Laboratory data

composition	conventional cell volume (measured) [Å³]
La5B2N6 (C2/m, Z = 2, diffraction)	406
SrAsPt (P63/mmc, 6 atoms per cell, powder X-ray diffraction)	140
BiVO4 (I41/amd, Z = 4)	345
CsCN7 (P212121, Z = 4, 200 K, diffraction)	574
LiGaS2 (Pna21, Z = 4, diffraction)	318
Sm (rhombohedral, R-3m, hexagonal axes, 9 atoms per cell)	299
Li3Pd (Fm-3m, 16 atoms per cell, diffraction)	237
Li6NBr3 (Fm-3m, 40 atoms per cell, powder X-ray diffraction)	712
SrCo2P2 (I4/mmm, Z = 2, diffraction)	167
NH5PO3F (P-1, Z = 4, diffraction)	401
SiO2 (β-cristobalite, Fd-3m, 24 atoms per cell, 563 K)	362
MgCuP (Pnma, 12 atoms per cell, X-ray diffraction)	180
Zr2Fe (I4/mcm, Z = 4, powder X-ray diffraction)	227
Na3Sr3GaAs4 (hexagonal, P63mc, 22 atoms per cell)	601
C8H5BrO4 (P-1, 36 atoms per cell, 150 K, diffraction)	401
Ba4NbMn3O12 (trigonal 12-layer hexagonal perovskite, R-3m, hexagonal axes, Z = 3, 300 K, hexagonal setting, powder XRD Rietveld refinement)	801